First-principles data

GaTl₂Ge₂Si₂BO₁₂ (I4̄, no. 82) by HSE → calculated electronic band gap 5.37 eV
Cr₅FrS₈ (C2/m, no. 12) by HSE → calculated electronic band gap 2.08 eV
Zn₄MgSe₃Te₂ (R3m, no. 160), -1% (0001) biaxial strain by RS-DDH+SOC → calculated electronic band gap 1.30 eV
SnZnK₂O₄ (I4̄, no. 82) by HSE → calculated electronic band gap 3.55 eV
Mg4Pt4Si3 (C2/c) by r²SCAN → calculated electronic band gap 0.00 eV
HgBaSe₂ (Pca2₁, no. 29) by r2SCANh → calculated electronic band gap 2.98 eV [experimental value: HgBaSe2 (Pmc21): band gap = 1.56 eV (optical diffuse reflectance spectroscopy)]
Be₈GeSi₈Sb₁₅ (C2, no. 5) by HSEsol → calculated electronic band gap 0.00 eV
TiGaInF₆ (C2, no. 5) by r2SCAN+U+rVV10 → calculated electronic band gap 1.99 eV